Sn in contact with ZnSe(110) was studied in r²SCAN with HSE06 band edges (remark: this method failed a lab check: a barrier's change between two contacts on one III–V crystal; this method failed a lab check: a barrier's change between two nitrides or other such compounds on Si or Ge), where its n-type barrier height equals 0.78 eV and its p-type barrier height equals 1.51 eV.

Within r²SCAN+rVV10, PtBa5As2O (Cmc2_1) is found to have a V_zz(O) of 1.61 ×10²¹ V/m², an asymmetry parameter of the electric field gradient at O of 0.83, an unsigned quadrupole coupling constant (QCC) of O of 0.999 MHz and a highest pure quadrupole resonance frequency of oxygen of 0.272 MHz.

Within r²SCAN+rVV10, BaN (C2/m) is found to have a bulk modulus of 31 GPa.

Within SG4, Sc3SiTe2(010) surface (C2/m) (6.0 Å slab) is found to have an average DOS within approximately ±0.2 eV of the Fermi level of 0.632 states/eV per atom.

WTeO6 (R-3) (at 600 K) was studied in r2SCAN meta-GGA, where its median MFP of heat-carrying phonons equals 19 nm, its v_median of heat-carrying phonons equals 4.6 km/s and its median relaxation time τ of the heat carriers equals 4.2 ps.

germylrubidium (RbGeH3) (R3m) was studied in PET-OMAD-S (machine-learned potential), where its ΔE_f equals -0.14 eV per atom.

Zn2Ge2P3Sb (C2) (under uniaxial strain of -3.6% in the [010] direction, other dimensions fixed) was studied in r2SCAN meta-GGA, where its lowest optical-branch frequency at the BZ center (negative for an imaginary mode) equals 79.29 cm⁻¹.

AlCuMgLi(111) surface (F-43m) was studied in r2SCAN meta-GGA, where its γ_surf equals 1.01 J/m².

Within r2SCAN meta-GGA, Ag6YO8Cl (Fm-3m) is found to have a N(E_F) of 0.60 per eV per atom.

Within r²SCAN+rVV10, TaNbSe4 (C2/m) is found to have a Ta 5d partial density of states at the Fermi level per eV per Ta atom of 1.08, a Nb 4d partial density of states at the Fermi level per eV per Nb atom of 1.41 and a Se 4p partial density of states at the Fermi level per eV per Se atom of 0.21.

TlCs3F6 (I4/mmm) was studied in r2SCAN meta-GGA, where its V_zz(Tl) equals 18.8 ×10²¹ V/m² and its asymmetry parameter of the electric field gradient at Tl equals 0.00.

Within r²SCAN+rVV10, C2/m Ta2Te3(20-1) on Pnma SrCO3(101) is found to have a closest atomic contact across the interface of 3.08 Å and a potential step due to the interface dipole of 0.15 eV.

Within rMS-RPBEl, LiTaRuSn (F-43m) is found to have a ΔE_f of -0.37 eV per atom.

Within r²SCAN+U, MoYRa2O6 (Immm) is found to have an electron effective mass of 0.92 m0.

the Si0.0625Ge0.84375Sn0.09375/In0.0625Al0.625Ga0.3125As heterojunction (substrate: Ge(110)) was studied in HSE06 + spin-orbit coupling (remark: this method failed a lab check: barrier for electrons), where its conduction band step from Si0.0625Ge0.84375Sn0.09375 to In0.0625Al0.625Ga0.3125As equals 0.316 eV.

Within HSE06 hybrid DFT, GaZn3 (P-1) is found to have an average DOS within approximately ±0.4 eV of the Fermi level of 0.236 states/eV per atom.

chalcopyrite zinc germanium arsenide was studied in AM05, where its V/N equals 22.4 Å^3/atom. Experiment gives ZnGeAs2 (I-42d) a volume of 22.40 Å³/atom (diffraction).

Ta2Se3 (P21/m) (+3% biaxial strain in the (001) plane) was studied in r2SCAN meta-GGA, where its cell parameter a equals 6.810 Å, its length of lattice vector b equals 3.528 Å, its length of lattice vector c equals 9.206 Å, its ρ equals 9.361 g/cm^3, its mean NN distance equals 2.582 Å and its shortest Se–X distance (X in the first shell) equals 2.525 Å. In experiments on Ta2Se3 (P21/m), a = 6.495, b = 3.408, c = 9.206 Å (cell quoted from ICSD 42982, on the paper's own axes). In experiments on unstrained Ta2Se3 (Mo2S3 type, P21/m), the density is 10.04 g/cm³ (X-ray density, X-ray diffraction).

Within DFT (PBEsol), PdCuAu6 (I4/mmm) is found to have a calculated bandgap energy of 0.00 eV.

Within r2SCAN meta-GGA, YbNi4Au (F-43m) is found to have a volume dependence of the magnetic moment, ∂ln m/∂ln V of 0.92 and a modulus of hydrostatic compression of 154 GPa.

a film of tetragonal LaOCl(001) on W(100) [Im-3m] was studied in r²SCAN+rVV10 (remark: this method missed its lab check), where its static relative permittivity of the film normal to the interface equals 10.5.

C11H11CaNO7 (P-1) was studied in r²SCAN+rVV10, where its effective electron mass along a direction 11° from [010] equals 3.4 m0, its electron effective mass in a direction tilted 18 degrees from the c axis equals 5.6 m0 and its electron eff. mass (12° off the (100) normal) equals 10 m0.

Within r²SCAN+U, Na3MnRh3O8 (R-3m) is found to have an electron effective mass of 2.60 m0.

Within r2SCAN meta-GGA, Ag4CuSc5 (P4/mmm) is found to have a lightness in the CIE L*a*b* color space of 66, a CIELAB a* of 10, a b* of -1 and a CIE 1976 a,b chroma of 10.

Within r²SCAN+rVV10, BaSrPtAl (R3m) is found to have a lightness in the CIE L*a*b* color space of 79, a CIELAB a* of 4, a b* of 3 and a CIE 1976 a,b chroma of 5.

rhombohedral RbLaO2(10-14)/cubic GaAs(110) was studied in r²SCAN+rVV10 with HSE06 band edges, where its valence band step from GaAs to RbLaO2 equals -1.57 eV and its conduction band step from GaAs to RbLaO2 equals 1.87 eV.

Within HSE12s, Z phase (CrTaN) is found to have an elastic stiffness constant C33 of 566.4 GPa, an elastic stiffness constant C44 of 162.1 GPa, a ν_H of 0.235, an isotropic aggregate V_P of 7.086 km/s, an aggregate shear-wave velocity V_S of 4.169 km/s and a Θ_D (elastic) of 622.0 K.

ZnCo2V (P4/mmm) was studied in DFT (PBEsol), where its lowest optical-branch frequency at the BZ center (negative for an imaginary mode) equals 177.7 cm⁻¹.

dimolybdenum nitride (Mo2N) (P-31m) was studied in MACE-MPA-0 (machine-learned potential), where its ΔE_f equals -0.29 eV per atom. In the lab, Mo2N (phase not stated) shows a formation enthalpy of -19.5 kcal/mol (298.15 K, combustion calorimetry).

Within vdW-DF-C09, Au2CdSiTe4 (I-42m) is found to have a lowest optical-branch frequency at the BZ center (negative for an imaginary mode) of -30.27 cm⁻¹.

ULiSb2S6 (P2_1/c) was studied in r²SCAN+rVV10, where its E above hull equals 65 meV atom⁻¹, its E_coh per atom equals 4.05 eV per atom, its ρ equals 4.70 g/cm^3 and its formation energy with SOC equals -0.890 eV per atom.

Within HSE06 hybrid DFT, AuNa5Sb2 (R-3m) is found to have a calculated min. direct gap of 1.31 eV, a calculated E_g (with SOC) of 0.45 eV and a calculated SOC-corrected minimum direct gap of 1.30 eV.